formula  space group  case  method  remark  result  observed
CsPrS2  R-3m  -  r2SCAN and r2SCAN+rVV10  -  ε<sub>s</sub> 12  -
Mg<sub>3</sub>HgS<sub>4</sub>  Cmmm, No. 65  sheared by +1.8% between the [100] and [010] axes  r2SCAN meta-GGA  -  lowest zone-center optical phonon frequency (negative if imaginary) 64.37 1/cm  -
Ca2SnF8  C2/m  +2.25% shear strain between [010] and [001]  MACE-MPA-0 (machine-learned potential)  -  energy relative to the unstrained structure 0.359 meV/atom; shearing stress 0.348 GPa  -
Bi<sub>4</sub>Te<sub>3</sub>S<sub>3</sub>  R3m, No. 160  -  r2SCAN's bands fitted to HSE06's (with spin-orbit coupling)  -  bandgap of the input band structure (HSE06 with SOC) 0.06 eV  -
HgZn<sub>3</sub>(CO<sub>3</sub>)<sub>4</sub>  R32, No. 155  -  HSE06 hybrid DFT  -  calculated E<sub>g</sub> 4.0 eV  -
LaAuPb  P6<sub>3</sub>/mmc, No. 194  -  r2SCAN meta-GGA  -  unscreened Drude plasma energy 2.00 eV; lowest of the three principal unscreened plasma energies 1.19 eV; energy of the lowest plasmon mode 10.97 eV; −ε<sub>1</sub>/ε<sub>2</sub> at 633 nm 0.00; opaque-surface solar absorptance α<sub>sol</sub> 45 %; daylight transmission at 10 nm thickness 27 %  -
Ac<sub>3</sub>SbP<sub>2</sub>  Immm, No. 71  -  r2SCAN+rVV10  -  volume 34 Å³/atom  -
ferroelectric LiTaO<sub>3</sub>  -  -  B3LYP  -  calculated E<sub>g</sub> 5.6 eV  band gap = 4.8 eV (powder, UV-vis diffuse reflectance)
Sr<sub>3</sub>Au<sub>2</sub>In  P4/mmm, No. 123  -  r2SCAN meta-GGA  -  stiffness coefficient c<sub>11</sub> 64.3 GPa; stiffness coefficient c<sub>12</sub> 24.9 GPa; stiffness coefficient c<sub>13</sub> 27.9 GPa; stiffness coefficient c<sub>33</sub> 60.5 GPa; stiffness coefficient c<sub>44</sub> 21.0 GPa; stiffness coefficient c<sub>66</sub> 22.2 GPa  -
NaCl·2H<sub>2</sub>O  P2<sub>1</sub>/c, No. 14  -  r2SCAN+rVV10  -  upper limit of the phonon spectrum 3690 1/cm; zone-center wavenumber ν<sub>LO</sub> of the highest longitudinal mode 3690 1/cm; average phonon frequency 955 1/cm; first-moment Debye temperature 1832 K; largest frequency gap in the phonon band structure 1820 1/cm; vibrational energy at 0 K 177.6 meV/atom  -
Ti<sub>4</sub>Ta<sub>2</sub>WMo<sub>2</sub>  P-1, No. 2  -  r2SCAN meta-GGA  -  per-atom electron population of the occupied Mo(4d) states 5.5; normalized first moment of the occupied Mo 4d projected density of states about E<sub>F</sub> -1.87 eV  -
SrYAuSe<sub>3</sub>  Cmcm, No. 63  -  r2SCAN meta-GGA  -  crystallographic density D<sub>x</sub> 6.619 g/cc; average distance from each atom to its closest neighbor 2.740 Å; lattice parameter a 4.145 Å; length of lattice vector b 13.81 Å; length of lattice vector c 10.70 Å; average distance from the Au site to its 4 nearest neighbors 2.625 Å  -
Ba<sub>2</sub>NF  R-3m, No. 166  -  r2SCAN meta-GGA  -  calculated E<sub>g</sub> 1.2 eV  -
Mo6AlSn  Pm-3  -  r2SCAN meta-GGA  -  unscreened Drude plasma energy 4.84 eV; energy of the lowest plasmon mode 21.21 eV; opaque-surface solar absorptance α<sub>sol</sub> 38 %; daylight transmission at 10 nm thickness 13 %; average interband dielectric loss factor ε″ over the 800–2500 nm band 47  -
Ca<sub>3</sub>NiMnO<sub>6</sub>  R-3c, No. 167  temperature: 300 K  r2SCAN+U  -  third- to second-order force ratio F<sub>3</sub>/F<sub>2</sub> in percent at classical thermal displacements 14; Γ<sub>4ph</sub> as a percentage of Γ<sub>total</sub> for heat-carrying phonons 6; coherences' conductivity κ<sub>C</sub> as a percentage of total lattice thermal conductivity 13  -
KYCdCl<sub>6</sub>  P-31c, No. 163  -  r2SCAN+rVV10  -  shear modulus of elasticity 7.4 GPa; modulus of elasticity 19.7 GPa; transverse contraction ratio 0.33; crystallographic density D<sub>x</sub> 2.83 g/cc; incompressibility K 16.7 GPa; elastic anisotropy (universal index) 2.0  -
weberite-type Y<sub>3</sub>TaO<sub>7</sub>  C222<sub>1</sub>, No. 20  n-type conduction  HSE06 + spin-orbit coupling  -  (PF/τ)_max (300 K) 8.5 ×10¹⁰ W/(m K² s); (PF/τ)_max (600 K) 18 ×10¹⁰ W/(m K² s); (PF/τ)_max (900 K) 24 ×10¹⁰ W/(m K² s)  -
dehydroxylated pyrophyllite (Al<sub>2</sub>Si<sub>4</sub>O<sub>11</sub>)  -  -  PBEsol+D3(BJ)  doubtful: it includes the strain energy of another functional's geometry  ΔH<sub>f</sub> -2.8 eV atom⁻¹  -
Li<sub>6</sub>GeBr<sub>8</sub>  Fm-3m, No. 225  -  r2SCAN meta-GGA  -  ΔH<sub>f</sub> -1.5 eV atom⁻¹  -
LaAgZnAs<sub>2</sub>  P3m1, No. 156  -  r2SCAN meta-GGA  -  energy above the convex hull 23 meV/atom; cohesion energy 3.62 eV atom⁻¹; crystallographic density D<sub>x</sub> 6.72 g/cc  -
cubic Zn<sub>2</sub>Ti<sub>3</sub>O<sub>8</sub>  -  Sb<sub>Ti</sub> defect  r2SCAN, against HSE06's band edges  -  donor energy level below the bottom of the conduction band 0.50 eV; defect acceptor level above the valence band edge 3.92 eV; depth ΔE of the deepest defect level from the closer of E<sub>c</sub> and E<sub>v</sub> 0.50 eV; peak emission energy E<sub>em</sub> of the defect 3.41 eV; defect capture barrier E<sub>b</sub> (classical) 4.01 eV  -
AgGaAl2  R-3m  -  r2SCAN meta-GGA  -  ρλ along the worst axis 11.4 ×10⁻¹⁶ Ω m²  -
La<sub>2</sub>NiScO<sub>6</sub>  P2<sub>1</sub>/c, No. 14  (010) facet, outermost layer O, subsurface O and La<sub>2</sub>NiScO<sub>2</sub>, from the bulk band edges  r2SCAN+U  -  surface IP 5.8 eV  -
Ba<sub>3</sub>ZrTi<sub>2</sub>O<sub>9</sub>  P-3m1, No. 164  -  r2SCAN meta-GGA  -  per-atom electron population of the occupied O(2p) states 5.1; band center ε_2p − E<sub>VBM</sub> of occupied O states -1.91 eV  -
C<sub>4</sub>H<sub>12</sub>O<sub>3</sub>P<sub>2</sub>  C2/c, No. 15  -  r2SCAN+rVV10  -  calculated E<sub>g</sub> 6.2 eV  -
Ti<sub>4</sub>GeSi<sub>7</sub>  P-1, No. 2  Ge 3d5/2 core-level photoemission  HSE06 hybrid DFT  -  E<sub>B</sub> referred to the Fermi level 29.26 eV  -
CaTe(100) on a BaSi<sub>2</sub>O<sub>5</sub>(100) substrate  -  -  r2SCAN+rVV10 with HSE06 band edges  -  VBM of CaTe relative to BaSi<sub>2</sub>O<sub>5</sub> 3.92 eV; CBM of CaTe relative to BaSi<sub>2</sub>O<sub>5</sub> -0.741 eV  -
AuZn  P2/m, No. 10  -  r2SCAN meta-GGA  -  Au–Zn nearest-neighbor distance 2.72 Å  -
PNF<sub>2</sub>  Cmc2<sub>1</sub>, No. 36  N<sub>F</sub> defect  r2SCAN+rVV10 with HSE06 band edges  -  zero-phonon transition energy for electron capture by the q = 0 defect 4.16 eV; structural relaxation energy after a defect of charge 0 captures an electron 4.15 eV; mean phonon energy E<sub>ph</sub> for capture of an electron by the 0 charge state 39 meV; lower bound to the Huang-Rhys S factor for electron capture at a centre in charge state 0 105.3; configuration-coordinate crossing-point barrier for electron capture by the 0 charge state 0.00 eV  -
inverse spinel Zn<sub>2</sub>SnO<sub>4</sub>  Imma, No. 74  V<sub>O</sub> defect, Wyck. 8h, x/a = 0, y/b = 0.02, z/c = 0.23  r2SCAN with HSE06 band edges  further charges may be stable  (+2/+1) charge transition level above the VBM 1.94 eV; (+2/+1) charge transition level below the CBM 0.88 eV; (+1/0) charge transition level above the VBM 2.05 eV; (+1/0) charge transition level below the CBM 0.76 eV  -
C<sub>4</sub>H<sub>6</sub>N<sub>2</sub>S<sub>3</sub>  P2<sub>1</sub>/c, No. 14  -  DFT-LDA  -  effective mass of electrons 2.46 m_0  -
Rb<sub>2</sub>BaO<sub>2</sub>  P2<sub>1</sub>/c, No. 14  -  r2SCAN+rVV10 shifted to the HSE06 gap  -  principal refractive index at 589 nm (axis inclined 13° to c) 1.84; refractive index along the b axis at 589 nm 1.86; refractive index for 589 nm light polarised at an angle of 16° to the a-axis 1.90  -